Computed values

Crystal & Space group & System & experimental value & Method & Mean linear thermal expansion coefficient at 300 K [10⁻⁶/K] & Mean Grüneisen parameter at 300 K & Heat capacity at constant pressure at 300 K [J/(mol K)] & Entropy at 298.15 K [J/(mol K)] \\
\hline
B2 RuZr & - & - & - & PET-OMAD-S (machine-learned potential) & 6.842 & 1.629 & 47.48 & 62.78 \\
LiF & Fm-3m & - & linear thermal expansion coefficient = 34.2 10⁻⁶/K (rock-salt, bulk value), Grüneisen parameter = 1.58 (283 K), heat capacity = 41.9 J/(mol K) (298.15 K), standard entropy = 35.86 J/(mol K) (298 K) & DFT-PBEsol & 32.55 & 1.696 & 42.56 & 35.72 \\
rock-salt scandium mononitride (ScN) & #225 & - & linear thermal expansion coefficient = 8.4 10⁻⁶/K (face-centred cubic, 293 to 1343 K), heat capacity = 37 J/(mol K), standard entropy = 29.7 J/(mol K) (298.15 K) & PET-OMAD-S (machine-learned potential) & 7.870 & 1.641 & 37.84 & 29.70 \\
TiAl$_3$ (titanium trialuminide) & #69 & - & TiAl3 (I4/mmm): linear thermal expansion coefficient = 14 10⁻⁶/K; TiAl3 (I4/mmm): heat capacity = 98.38 J/(mol K) (298 K), standard entropy = 92.4 J/(mol K) (powder, 298.15 K, adiabatic calorimetry) & DFT-PBEsol & 10.53 & 1.494 & 89.88 & 89.48 \\
B2 ScZn & Pm-3m & - & - & PET-OMAD-S (machine-learned potential) & 13.28 & 1.358 & 48.30 & 70.98 \\
bcc metallic lithium (Li) & - & under an applied pressure of 1 GPa & Li (Im-3m) at ambient pressure: Grüneisen parameter = 0.9 (298 K), heat capacity = 24.86 J/(mol K) (298 K), standard entropy = 29.12 J/(mol K) (298.15 K); Li (bcc, Im-3m) at ambient pressure: linear thermal expansion coefficient = 46 10⁻⁶/K (300 K) & DFT-PBEsol & 32.18 & 0.815 & 23.14 & 26.50 \\
BiMg$_6$As$_3$ & #8 & - & - & DFT-PBEsol & 14.42 & 1.189 & 237.5 & 348.4 \\
CdCa & #166 & - & - & DFT-PBEsol & 20.55 & 1.456 & 50.78 & 90.38 \\